Computed values

Mn2MoO6 (space group Aea2) by r2SCAN+U => compression modulus 89 GPa
In₇PdSr₂ (space group P4̄m2, #115) by DFT (r2SCAN) => ρλ product along the least favorable axis 34.5 ×10⁻¹⁶ Ω m²
calcium selenate (space group Cmce, #64) by DFT (r2SCAN) => convex hull distance ΔE_hull 0.0 meV/atom, cohesive energy per atom 4.48 eV per atom, calculated density 3.67 g/cm³; vs experiment: CaSeO4 (tetragonal, I41/a): density = 3.93 g/cm³
CrPSe₃S (space group C2/m, #12), T = 600 K by r2SCAN+rVV10 => frequency at which the normalised accumulated lattice thermal conductivity for 100 nm crystallites reaches 50% 43 cm^-1, frequency at which the normalised accumulated lattice thermal conductivity for 100 nm crystallites reaches 90% 103 cm^-1
CoCuTe₄ (space group C2/m, #12) by DFT (r2SCAN) => Fermi-level DOS projected onto Cu 3d orbitals (per eV per Cu atom) 0.12, Fermi-level DOS projected onto Co 3d orbitals (per eV per Co atom) 0.46, Fermi-level DOS projected onto Te 5s orbitals (per eV per Te atom) 0.019, Fermi-level DOS projected onto Te 5p orbitals (per eV per Te atom) 0.38
diamond (carbon) by a search for hops corrected in HSE06 (with a learned potential, which alone relaxed some or all structures) (remark: here with no correction for the supercell's size) => HSE06-calculated migration energy Em of Cu_i along the easiest route 0.51 eV
Nb2Ni3Ru3 (space group Pmmm) by DFT (r2SCAN) => magnetic polarization J 0.059 T, Fermi-level spin polarization 3 %
barium azide (space group P2₁/m, #11) by DFT (r2SCAN) => frequency of the highest polar LO mode 2240 cm^-1
Ru₂MgCa₂ (space group Immm, #71) by DFT (r2SCAN) => Fermi-level DOS projected onto Ca 3d orbitals (per eV per Ca atom) 0.17, Fermi-level DOS projected onto Ru 4d orbitals (per eV per Ru atom) 0.38
lutetium(III) selenide (space group C2/c, #15) by SevenNet-l3i5+D3(BJ) (machine-learned potential) => volume per atom 26.0 A^3/atom
Ga₂Ir₃Mg₃ (space group Immm, #71) by DFT (r2SCAN) => average Mg Bader charge 1.61 e, average Ir Bader charge -1.83 e, average Ga Bader charge 0.33 e
Fe₅K₇S₁₀ (space group C2/c, #15) by r2SCAN+rVV10 => magnetic moment 0.00 μ_B/atom
NpZnSr₂S₅ (space group Cmc2₁, #36) by DFT (r2SCAN) => theoretical energy band gap 1.25 eV
MnO₄ (space group P2/m, #10), AFM stacking of FM (010) layers by r2SCAN+D3(BJ) => magnetic moment 0.00 μ_B/atom
Mo₂PrSi₂C (space group P4/mmm, #123), biaxially strained by -0.75% in the (001) plane by DFT (r2SCAN) => unit cell dimension a 4.192 Å, cell parameter along the c axis 5.470 Å, calculated density 6.926 g/cm³, ⟨dNN⟩ 2.310 Å, distance from molybdenum to the closest atom in its first coordination shell 2.096 Å, maximum first-shell Mo–neighbour separation r_max 2.096 Å; vs experiment: unstrained Mo2PrSi2C (P4/mmm): a = 4.214, c = 5.409 Å (295 K, diffraction)
amorphous Al54Hf46 oxynitride with 5% N by r2SCAN+rVV10 (remark: a learned potential made the glass) => minimum thermal conductivity at room temperature (Cahill-Pohl model) 1.1 W/(m K), high-T Cahill-Watson-Pohl minimum thermal conductivity 1.3 W/(m K), longitudinal elastic wave speed 5.72 km/s, transverse speed of sound 3.02 km/s
WSe₂ monolayer/Re(101̄0) by r2SCAN+rVV10 => energy per unit area to separate the interface into unrelaxed slabs 1.32 J/m2, interfacial spacing 2.43 Å, WF of the contact 4.85 eV, change in vacuum level upon adsorption of the 2D material -0.639 eV
La6P2TeS3 (space group C2/m) by r2SCAN+rVV10 => average QTAIM atomic volume of La 22.9 Å^3, average QTAIM atomic volume of P 32.3 Å^3, average QTAIM atomic volume of Te 38.5 Å^3, average QTAIM atomic volume of S 29.4 Å^3
Bi₃CuBa (space group Pmn2₁, #31) by r2SCAN+rVV10 => main component Vzz of the EFG tensor at Ba 4.99 ×10²¹ V/m², ηQ(Ba) 0.21, absolute value of eQV_zz/h at the barium nucleus 28.5 MHz, highest-frequency Ba NQR line 14.4 MHz, main component Vzz of the EFG tensor at Cu -1.17 ×10²¹ V/m², ηQ(Cu) 0.00
TaCu₂LaBa₂O₈ (space group P4/mmm, #123) by DFT (r2SCAN) => convex hull distance ΔE_hull 0.0 meV/atom, cohesive energy per atom 5.97 eV per atom, calculated density 7.41 g/cm³, formation enthalpy with spin-orbit coupling -2.653 eV per atom
aluminum oxyfluoride (space group P4₁2₁2, #92) by r2SCAN shifted to the HSE06 gap => n(E ⊥ c) at 589 nm 1.53, c-axis refractive index at 589 nm 1.55
CoAu₂Sr₂O₂Se₂ (space group I4/mmm, #139) by r2SCAN-L => magnetic moment 0.26 μ_B/atom
C₉H₈N₄ (space group P2₁, #4) by r2SCAN+rVV10 => b-axis electron effective mass 5.6 m0, electron effective mass in a direction tilted 15 degrees from the perpendicular to the ab plane 12 m0
aluminum antimonate (space group I4₁md, #109), (110) slab, top layer 2 O, then AlSb by DFT (r2SCAN) => surface energy γ 1.49 J/m2
karrooite (magnesium dititanate) (space group Cmcm, #63), biaxially strained by +1.6% in the (010) plane by GFN1-xTB (tight binding) => hole eff. mass (directional harmonic avg.) 0.809 m0, strain energy 3.517 meV/atom, mean biaxial stress (tension positive) 3.484 GPa
NbPtAl2 (space group P4/mmm), +1.5% uniaxial strain along [001], other dimensions held by SCAN (remark: doubtful: it relaxed to a cell whose proportions differ from the given one's by over 8%) => theoretical energy band gap 0.00 eV
I-42d CuInS2(103) on I-42d AgAlS2(103) by hybrid DFT (HSE06) (remark: not checked against measurements) => valence band offset Ev(CuInS₂) − Ev(AgAlS₂) 0.87 eV, conduction band offset Ec(CuInS₂) − Ec(AgAlS₂) -1.13 eV
NaCrSnF6 (space group P-31c) by r2SCAN+U => convex hull distance ΔE_hull 40 meV/atom, calculated density 3.94 g/cm³, formation enthalpy with spin-orbit coupling -2.811 eV per atom
Mg3Ru2PdSn3 (space group P-62m) by DFT (r2SCAN) => ρλ product along the least favorable axis 20.2 ×10⁻¹⁶ Ω m²
Fm-3m KF(100) on R-3m RbNdS2(0001), fit 2 by r2SCAN+rVV10 with HSE06 band edges (remark: 4f levels left out) => valence band offset Ev(KF) − Ev(RbNdS₂) -4.63 eV, conduction band offset Ec(KF) − Ec(RbNdS₂) 0.690 eV
BiCoZr (space group F4̄3m, #216) by the study of doping limits (r2SCAN, against HSE06's band edges) => EF − EV at the p-type doping limit -0.06 eV, upper limit of the Fermi level under n-type doping, measured down from the CBM -0.27 eV
Ta₆Sr₃Si₄O₂₆ (space group P6̄2m, #189), Ta antisite on the Si site by r2SCAN with HSE06 band edges (remark: further charges may be stable) => no. of unpaired electrons for defect charge +1 0.00, no. of unpaired electrons for defect charge 0 1